Simulation summary

Sr9Cu2Zn4O14 [C2/m, No. 12], Vac_Cu
functional: r2SCAN with HSE06 band edges
zero-phonon line for electron capture in charge state 0: 2.72 eV
Franck–Condon shift for electron capture at charge 0: 0.80 eV
mean energy of the phonons coupled to electron capture by a center of charge 0: 42 meV
lower bound on the HR factor for electron capture at charge 0: 19.2
classical activation energy for non-radiative electron capture by a centre of charge 0: 1.14 eV
luminescence band maximum for radiative capture of an electron by the defect with charge 0: 1.91 eV

AlRhPdZn [Imm2, No. 44]
functional: AM05
mean density of states in a window of roughly ±0.4 eV centred on E_F: 0.377 states/eV per atom

Pd2B [Pnnm]
functional: r²SCAN
average linear CTE at 1000 K: 11.1 10⁻⁶/K

rutile iridium oxide
functional: DFT-LDA
mean density of states in a window of roughly ±0.2 eV centred on E_F: 0.450 states/eV per atom

Ti3NbZn2 [P4/mmm, No. 123]
functional: r²SCAN
bare intraband plasma frequency ħω_p: 2.66 eV
minimum unscreened plasma energy over polarizations: 1.77 eV
energy of the lowest plasmon mode: 16.88 eV
solar absorptance of an opaque sample: 42 %
visible transmittance T_vis at a film thickness of 10 nm: 20 %
width of the hyperbolic region: 0.00 eV

(0001) Ba2Ni2Rh surface [R-3m, No. 166], top layer Ba, then Ni
functional: r2SCAN+rVV10
γ_surf: 0.34 J/m^2

ordered ZnSe0.75S0.25 [P-43m, No. 215], n-type carriers
functional: r2SCAN+SOC
thermoelectric power at 900 K and a carrier density of 1e+18 cm⁻³: -394 uV/K
thermoelectric power at 900 K and a carrier density of 1e+19 cm⁻³: -206 uV/K
thermoelectric power at 900 K and a carrier density of 1e+20 cm⁻³: -72 uV/K

Mo4Se3 [R-3m]
functional: PBEsol+DMFT
largest persistent d-electron local moment in the paramagnet: 0.137 Bohr magnetons
largest instantaneous d-electron local moment: 1.775 Bohr magnetons
quasiparticle mass renormalisation: 1.131

arsenic triselenide (As2Se3) [Pna21, No. 33]
functional: HSE
computed electronic band gap: 2.26 eV
lab value: As2Se3 (P21/c): band gap = 1.99 eV (an indirect gap, at 10 K, by electroabsorption, on a single crystal)

Ba2SnVO6 [I4/mmm]
functional: r2SCAN+U shifted to the HSE06 gap
ordinary refractive index at 589 nm: 2.12
n (E ∥ c, λ = 589 nm): 2.26

Fe2Co2Ni2GaAl [P-4m2, No. 115]
functional: r²SCAN
Co–Ga nearest-neighbor distance: 2.48 Å
Fe–Co nearest-neighbor distance: 2.48 Å
Fe–Ni nearest-neighbor distance: 2.48 Å
Ni–Al nearest-neighbor distance: 2.48 Å

MgZnIn [P63/mmc]
functional: r²SCAN
average Bader charge of Mg: 1.51 e
average Bader charge of Zn: -0.65 e
average Bader charge of In: -0.85 e